First-principles data

formula; space group; system; functional; remark; result; measured
EuIn2P2; P63/mmc; In migration by the interstitial mechanism, path: the easiest that leads in all three directions; r2SCAN+rVV10 on a learned potential's paths; -; migration barrier in all three directions 3.10 eV; -
Sr2AuP; Fm-3m; -; DFT (r2SCAN); -; "density 6.318 g/cm³; mean distance to the nearest neighbour 3.253 Å; lattice constant a 7.512 Å; mean distance from the P site to its 8 nearest neighbours 3.253 Å"; -
FeH2C8O8F12; P-1; -; r2SCAN+U+rVV10; -; "energy above hull 166 meV/atom; density 2.31 g/cm³"; -
Co₂CrGa; P4/mmm; -; DFT (r2SCAN); -; volume 11.5 Å³/atom; Co2CrGa (Fm-3m): volume 12.23 Å³/atom (diffraction)
ordered In₀.₅Al₀.₅Pb; P4/mmm; -; WC; -; "density of states within about 0.2 eV of the Fermi level 0.455 states/eV per atom; mean Fermi velocity 10.00 10⁵ m/s"; -
Fr2PtH6; Fm-3m; -; DFT (r2SCAN); -; volume 21.3 Å³/atom; -
SrPd2Ge2; I4/mmm; double counting: following, bands: r2scan, kelvin: 600; r2SCAN+DMFT at 600 K; -; magnetic ions' share of the states at the poorer edge of the gap by DMFT, taken as 0 if there is no gap or a wide band sets it 0.00 %; -
Eu2O2Se; P-3m1; -3% uniaxial strain along [11-20]; PBEsol+SOC; -; "density of states within about 0.2 eV of the Fermi level 1.786 states/eV per atom; largest spin moment on one atom 6.060 μB; largest orbital moment on one atom, in size 0.951 μB"; -
Ag₂Ga₂Al₃; P-1; -; DFT (r2SCAN); -; "width of hyperbolic range 0.00 eV; mean interband ε2 from 800 to 2500 nm 62"; -
Mg₂InBi; P2₁/m; -; r2SCAN+rVV10; -; "absorption of a small sphere in water (400 to 700 nm) 9.1 μm²/μm³; absorption of a small sphere in water (700 to 1350 nm) 3.6 μm²/μm³"; -
ScOBr; Pmmn; sheet, 3 layers; DFT (LDA); -; surface electron affinity 4.32 eV; -
Zn₅Ga₂₀O₂N₂₂; Imm2; (010)-oriented surface; DFT (r2SCAN); may be polar; surface energy 1.03 J/m2; -